Calculated properties

[r2SCAN] La2Mn2Cu15 intermetallic [R-3m, No. 166]: formation enthalpy = -0.1 eV atom⁻¹
[HSE06] palladium gallium oxide (Pd3GaO6) [Cmmm, No. 65]: calculated band-gap energy = 0.0 eV
[r2SCAN with HSE06 band edges] Mo2O11P2 [Pnma, No. 62], molybdenum-site tantalum (TaMo), on the 4c site with fractional coordinates (0.25, 0.25, 0.48) (remark: further charges may be stable): zero-phonon line (ZPL) for electron capture at q = 0 = 2.37 eV, E_rel (e⁻ capture at q = 0) = 1.74 eV, average phonon energy ⟨ħω⟩ for electron trapping at a defect of charge 0 = 68 meV, classical NMP barrier (e⁻ capture, initial charge state 0) = 0.06 eV
[r2SCAN] Pd8Bi2As [P4/mmm]: plasma frequency ωp = 3.46 eV, rms band velocity at the Fermi level = 3.42 ×10⁵ m/s, product of electrical resistivity ρ and carrier mean free path λ = 16.6 ×10⁻¹⁶ Ω m², minimum unscreened plasma frequency = 2.61 eV, maximum plasma frequency = 3.81 eV, electrical resistivity times electron mean free path (ρ·λ) for transport along the best axis = 13.5 ×10⁻¹⁶ Ω m²
[r2SCAN with independent particles and HSE06's gap, where absorption reaches 1 per μm] orthorhombic perovskite lanthanum gallate, with r2SCAN cell and atomic positions (remark: by direct transitions alone, 0.17 eV above the indirect gap): calculated optical gap = 5.59 eV; vs experiment: band gap = 4.4 eV (orthorhombic perovskite)
[r2SCAN] copper tungsten oxide (Cu4WO5) [Cm, No. 8]: magnetization M = 0.0 μB per atom
[PBEsol] hcp Hf [P63/mmc], +0.5% biaxial strain in the (10-10) plane: volume = 22 Å³/atom; vs experiment: unstrained Hf (P63/mmc): volume = 22.35 Å³/atom (diffraction)
[r2SCAN] HoPtAl [Pnma]: density of states at the Fermi level with spin-orbit coupling = 0.43 per eV per atom
[r2SCAN shifted to the HSE06 gap] gadolinium lutetium oxide (GdLuO3) [Pnma, No. 62]: refractive index along the a axis at 589 nm = 2.02, refractive index nb at 589 nm = 1.98, nc(589 nm) = 2.03
[r2SCAN] yttrium indium sulfide (YInS2) [R-3m, No. 166], constrained to the ScInS2 lattice: minimum optical phonon frequency ω_min at the Γ point (imaginary modes negative) = 57.70 cm^-1
[r2SCAN] Ni6GeAs [P4/mmm, No. 123]: imaginary part of the interband dielectric function at 0.5 eV = 28, imaginary part of the interband dielectric function at 0.75 eV = 27, imaginary part of the interband dielectric function at 1 eV = 35, imaginary part of the interband dielectric function at 1.25 eV = 66, imaginary part of the interband dielectric function at 1.5 eV = 62, imaginary part of the interband dielectric function at 2 eV = 25
[PBEsol] MnFe3Ni8 intermetallic [F222, No. 22]: DOS near EF (about ±0.4 eV) = 1.069 states/eV per atom, spin polarisation near the Fermi level = -30.44 %, largest local magnetic moment (spin contribution) = 2.825 μB
[LDA] Rb2VBr5 [I4mm]: spin polarisation near the Fermi level = 100 %, largest local magnetic moment (spin contribution) = 1.688 μB
[r2SCAN+rVV10] rubidium cobalt iron sulfide (Rb2CoFeS4) [Fddd, No. 70], at a temperature of 300 K (remark: These force constants put the top of the spectrum at 394 cm⁻¹, where frozen waves give 440, so the fit is doubtful): v_median of heat carriers along the axis of smallest κ = 1.2 km/s, median lifetime of phonons carrying heat along the worst-conducting direction = 6.6 ps
[r2SCAN] samarium erbium sulfide (SmEr3S6) [P2_1/m, No. 11], at a temperature of 600 K: phononic part of the thermal conductivity = 1.8 W/mK, isotopically pure lattice thermal conductivity = 1.8 W/mK, lattice thermal conductivity including grain-boundary scattering (100 nm grains) = 1.4 W/mK, lattice thermal diffusivity = 1.0 mm²/s, volumetric heat capacity at constant volume = 1.77 MJ/(m³ K), heat-capacity-weighted relative anharmonic linewidth (% of phonon frequency) = 3.8
[r2SCAN] manganese scandium chromium selenide (MnScCr2Se6) [R3, No. 146]: DOS at the Fermi level = 0.37 per eV per atom